Calculated properties

compound	symmetry	system	experimental value	functional	calculated electronic band gap [eV]
Mg2Y6C	C2/m	(110) surface, 11.4 Å film	-	v2-sregTM	0.00
BaCo2(PO4)2	P-3	-	-	HSE06 hybrid DFT	5.08
Th2Co	C2/m	-	-	r2SCAN meta-GGA	0.00
PtRhW	#107	-	-	r2SCAN meta-GGA	0.00
CsF6Os	#148	+1.5% uniaxial strain parallel to [1-100]	-	r2SCAN0	5.02
As2BaLaPd2	#164	-	-	HSE06 hybrid DFT	0.00
alpha-SSn	-	under biaxial strain of +1.5% in the (001) plane	unstrained SSn (alpha-SSn, orthorhombic Pnma): band gap = 1.05 eV	HISS	1.69
C6H9N3S3	#176	-	-	HSE06 hybrid DFT	4.00
C6H5N3OS	P21	-	-	ωB97X	8.25
PdCu4Sb	F-43m	-	-	r2SCAN meta-GGA	0.00
CoNbNi2	#123	-	-	r2SCAN meta-GGA	0.00
AgCuGeHgS4	#82	-	-	DFT-LDA	0.00
Al4Au3Si2Y2	#65	-	-	r2SCAN meta-GGA	0.00
Ag2In3Sn	#42	-	-	HSE06 hybrid DFT	0.00
Ta2O5	C2/m	-	Ta2O5 (phase not stated): band gap = 4.0 eV	HSE06 hybrid DFT	3.82
AgZn6Zr	#123	-	-	HSE06 hybrid DFT	0.00